Calculations on Sr3Au3In8 (Immm) with r2SCAN meta-GGA yield a calculated Eg of 0.0 eV.
With HSE06 hybrid DFT, we obtain for Cs3AsO (No. 8) a calculated Eg of 1.1 eV.
Calculations on the sodium magnesium aluminum selenide NaMg2AlSe4 (No. 31) with DD-r2SCANH with spin-orbit coupling yield a calculated Eg of 4.6 eV.
Calculations on intermetallic AuAg2Zn (No. 119) with HSE06 hybrid DFT yield a calculated Eg of 0.0 eV.
With DFT (PBEsol), we obtain for intermetallic Cu5Zn2Ga (No. 139) (+3.6% uniaxial strain along [110], other dimensions held) a calculated Eg of 0.0 eV.
In the lab, CdSnP2 (I-42d) shows a band gap of 1.17 eV. With r2SCAN0, we obtain for CdSnP2 chalcopyrite a calculated Eg of 2.1 eV.
With HSE06 hybrid DFT, we obtain for NaGdPd2F8 (I422) a calculated Eg of 3.4 eV.
With DFT (PBEsol), we obtain for intermetallic VMnFeSn (No. 216) a calculated Eg of 0.0 eV.
With r2SCAN meta-GGA, we obtain for RuGe4P4 (No. 1) a calculated Eg of 1.3 eV.
Calculations on the cesium lanthanum praseodymium sulfide Cs2LaPrS4 (No. 10) with HSE06 hybrid DFT (remark: 4f levels left out) yield a calculated Eg of 3.1 eV.
With GLLB-SC, we obtain for GeSi5 (No. 119) (at 2 GPa) a calculated Eg of 0.9 eV.
Calculations on the cesium sodium titanium oxide CsNaTiO3 (No. 63) with HSE06 hybrid DFT yield a calculated Eg of 5.2 eV.
With r2SCAN+rVV10, we obtain for the potassium lithium chromium oxide KLiCrO4 (No. 82) (+2% biaxial strain in the (001) plane, other dimensions held) a calculated Eg of 3.3 eV.
As measured, bulk ZnP2 (black modification (type 2)) has a band gap of 1.6 eV (single crystal, 2 K, from C exciton series, E parallel to c). Calculations on the (010) surface of ZnP2 (Pna21) (7.6 Å film) with DFT (PBEsol) yield a calculated Eg of 0.0 eV.
Calculations on the barium scandium oxide Ba2Sc2O5 (No. 123) with HSE06 hybrid DFT yield a calculated Eg of 2.9 eV.
Calculations on the manganese titanium oxide MnTiO3 (No. 167) with HSE06 hybrid DFT yield a calculated Eg of 3.2 eV.
Calculations on intermetallic CrPt6Tl (No. 123) with PBEsol+SOC yield a calculated Eg of 0.0 eV.
With DFT (PBEsol), we obtain for the indium aluminum phosphide InAl2P3 (No. 119) (at 6 GPa) a calculated Eg of 1.3 eV.
When BaSnS2 (P21/c) is measured, the band gap is 2.4 eV (monoclinic). With r2SCAN+rVV10, we obtain for the barium tin sulfide BaSnS2 (No. 14) a calculated Eg of 2.0 eV.
With HSE06 hybrid DFT, we obtain for Y2Te2Se (Ibam) a calculated Eg of 0.4 eV.
With HSE06 hybrid DFT, we obtain for the potassium manganese vanadium fluoride K2MnVF6 (No. 225) a calculated Eg of 3.2 eV.
With r2SCAN meta-GGA, we obtain for the lanthanum gallium silicide La5Ga2Si (No. 140) a calculated Eg of 0.0 eV.
Calculations on intermetallic LaPdSn2 (No. 63) with r2SCAN meta-GGA yield a calculated Eg of 0.0 eV.
Calculations on ordered ScGa0.25Al0.75 (No. 166) with r2SCAN meta-GGA yield a calculated Eg of 0.0 eV.